## NaCl-type GaTe, shear strain of +6.75% between the [001] and [110] directions
PET-MAD-S 1.6 (machine-learned potential) results
wavenumber of the lowest-lying optical phonon at the Brillouin zone centre (negative if imaginary): 57.90 cm^-1

## CaPu(BO3)2 (R-3)
r²SCAN results
net magnetization: 0.38 T

## ordered Y3SiTe1.5Se0.5 (C2/m)
r2SCAN+rVV10 results
bulk modulus B0: 70 GPa

## Mn-Cu compound MnCu7 (Fm-3m)
r²SCAN results
interband contribution to ε2 at 0.5 eV: 147
interband contribution to ε2 at 0.75 eV: 70
interband contribution to ε2 at 1 eV: 41
interband contribution to ε2 at 1.25 eV: 24
interband contribution to ε2 at 1.5 eV: 16
interband contribution to ε2 at 2 eV: 15

## ZnO (zinc oxide) (Pmmn)
r²SCAN results
density: 6.07 g/cm^3
cohesion energy: 3.71 eV atom⁻¹
experiment: ZnO (P63mc): cohesive energy = 728.18 kJ/mol (standard enthalpy of atomisation at 298 K); ZnO (zincite, P63mc): density = 5.68 g/cm³ (from specific gravity)

## Sr-Pd-Cu compound Sr2Pd3Cu (P63/mmc)
r²SCAN results
450 nm reflectance: 49 %
550 nm reflectance: 52 %
633 nm reflectance: 54 %
650 nm reflectance: 55 %

## CaHf7O15 (calcium hafnium oxide) (P1)
an estimate of Ce³⁺'s light (PBEsol ΔSCF and a learned potential's force constants) results
predicted Stokes shift ΔS of the Ce³⁺ activator: 0.41 eV
estimated bandwidth of each component of the Ce³⁺ emission doublet at 300 K: 265 meV

## alpha-cristobalite GeO2 (P41212), -0.5% biaxial strain in the (100) plane
HSE results
computed Eg^dir: 5.465 eV
experiment: unstrained GeO2 (rutile, P42/mnm): band gap = 4.68 eV

## SiGe (Ge content 53.125%)/Si heterojunction grown on Si(001)
HSE06 + SOC results
CBO (Si relative to Si0.46875Ge0.53125): -0.186 eV
VBO (Si0.46875Ge0.53125 relative to Si): 0.550 eV
computed band gap Eg of Si0.46875Ge0.53125: 0.758 eV
computed band gap Eg of Si: 1.12 eV

## C2H8NO6P (P21/c)
HSE results
computed Eg^dir: 7.15 eV
computed electronic band gap Eg with SOC included: 7.15 eV

## Zr5VC6 (C2/m)
r²SCAN results
reflectance at 589 nm: 45.44 %
real part of the complex refractive index at 193 nm: 1.923

## Sm-Au-Bi compound Sm3Au3Bi4 (I-43d), Mg substituting for Sm, at the allowed chemical potentials that minimize its formation energy
r2SCAN+rVV10 with HSE06 band edges results
formation energy (charge 0, Fermi level at VBM): 1.31 eV
formation energy (charge -1, Fermi level at VBM): 1.32 eV

## silicon magnesium oxynitride glass (Si0.88Mg0.12O0.312N1.045)
r2SCAN+rVV10 results
remark: a learned potential made the glass
density: 2.952 g/cm^3
Young's modulus: 202.620 GPa
mean number of nearest neighbours around a cation: 4.075
average nearest-neighbor bond length: 1.774 Å
per-atom formation energy: -1.462 eV atom⁻¹

## Y4BiSe2 (yttrium bismuth selenide) (Cmcm)
r2SCAN+rVV10 results
plasma frequency: 2.03 eV
square root of the mean-square Fermi velocity: 3.13 ×10⁵ m/s
ρλ: 40.7 ×10⁻¹⁶ Ω m²
minimum unscreened plasma frequency: 1.74 eV
largest intraband plasma frequency: 2.27 eV
ρλ product along the best axis: 33.4 ×10⁻¹⁶ Ω m²

## Fe-Co-Ga compound Fe2Co3Ga (P-3m1)
r²SCAN results
formation enthalpy: -0.25 eV atom⁻¹

## Fe-Co-Pt compound FeCoPt3 (P21/m)
r²SCAN results
iron electric field gradient (Vzz): 0.65 ×10²¹ V/m²
cobalt electric field gradient (Vzz): -1.35 ×10²¹ V/m²
(Vxx − Vyy)/Vzz at the Co site: 0.81
unsigned quadrupole coupling constant (QCC) of Co: 13.7 MHz
Co NQR frequency ν_NQR (highest line): 2.73 MHz

## non-crystalline Fe0.82B0.1P0.08
r²SCAN results
remark: a learned potential made the glass
density: 7.266 g/cm^3
average CN: 12.195
average nearest-neighbor bond length: 2.520 Å
per-atom formation energy: -0.009 eV atom⁻¹

## Mg2P2Se6 (R-3), Sb on Se's site, in the growth that favours it most
r2SCAN+rVV10 with HSE06 band edges results
defect formation enthalpy with the Fermi energy at midgap: 1.99 eV

## Cr-Fe-Ir compound Cr2FeIr9 (P4/mmm), 193Ir Mössbauer effect
r²SCAN results
average isomer shift relative to Ir metal: 0.55 mm/s

## Remeika phase Nd3Ir4Sn13 (Pm-3n), 193Ir Mössbauer effect
r²SCAN results
Ir isomer shift δ (vs. Ir metal): -0.60 mm/s

## Nb-V-Ni compound NbV3Ni8 (Immm)
r²SCAN results
computed energy gap: 0.00 eV

## RbCdP (rubidium cadmium phosphide) (P-6m2)
GGA-PBEsol results
cell volume per atom: 29.4 A^3/atom

## AgPu(PO4)2 (P-1)
r2SCAN+U results
avg. Bader vol. (Ag): 18.9 Å3
avg. Bader vol. (Pu): 16.3 Å3
avg. Bader vol. (P): 2.9 Å3
avg. Bader vol. (O): 16.1 Å3

## WMoSe4 (Cmm2), N on Se's site, site 4e at 0 0.38 0.83
r2SCAN+rVV10 with HSE06 band edges results
unpaired electron number in the q = 0 state: 1
unpaired electron number in the q = -1 state: 0.00

## ScSH (P-6m2)
GGA-PBEsol results
formation enthalpy: -1.50 eV atom⁻¹

## ordered In0.5Ga0.5HfNCl (P-3)
r2SCAN+rVV10 results
magnetic moment: 0.00 μB per atom

## hafnium-oxygen glass (33.3 at.% Hf and 66.7 at.% O), Ag substituting for Hf, average over sites
HSE results
remark: this method failed its lab check; a learned potential made the glass; only 1 of 6 sites gave a value
effective Hubbard U in charge state -1: 0.85 eV

## SnSi2O6 (C2/c), 300 K
r²SCAN results
phonon frequency below which 50% of the heat is carried for a grain size of 100 nm: 97 cm^-1
phonon frequency below which 90% of the heat is carried for a grain size of 100 nm: 297 cm^-1

## Rb6Au5Cl (rubidium gold chloride) (C2/m)
r²SCAN results
cell volume per atom: 41.0 A^3/atom

## Pm-3m Ni3Si(100) on Cmcm Fe3Al2Si4(010), fit 2
r2SCAN+rVV10 results
ideal work of separation: 4.87 J m⁻²
minimum atom–atom distance between film and substrate: 2.21 Å
ΔΦ (Ni3Si relative to Fe3Al2Si4): -0.183 eV

## orthorhombic LiInSe2
r2SCAN+rVV10 results
rms displacement of Se along the a axis at 298 K: 0.130 Å
rms vibrational amplitude of Se in the b direction at 298 K: 0.127 Å
rms thermal displacement of Se atoms parallel to c at 298 K: 0.126 Å

## La3Ir2B2N3 (I4/mmm)
PBEsol + SOC results
ħω_ph at 50% of cumulative ρ(77 K): 15 meV